Calculated properties

BiNbO4(110) surface in Cmc2_1, no. 36, 11.3 Å thick film; r2SCAN; theoretical minimum direct energy gap 3.171 eV; vs measured: bulk BiNbO4 (P-1): band gap = 3.36 eV (powder, diffuse reflectance)
AgZnVO4 in I-4, +1.6% biaxial strain in the (100) plane; HISS; theoretical minimum direct energy gap 4.941 eV; E_strained − E_unstrained 1.926 meV per atom; half-trace of the in-plane stress tensor (compression negative) 1.250 GPa
Rb2KRhF6 in Fm-3m; HSE06; theoretical minimum direct energy gap 4.730 eV
BiO2 in C2/c, no. 15, under uniaxial strain of +3% in the [001] direction, other dimensions fixed; HISS; theoretical minimum direct energy gap 3.235 eV; E_strained − E_unstrained 7.319 meV per atom; longitudinal stress in uniaxial tension (+) or compression (−) 5.549 GPa; vs measured: unstrained BiO2 (C2/c): optical gap = 2.0 eV (at an unstated temperature)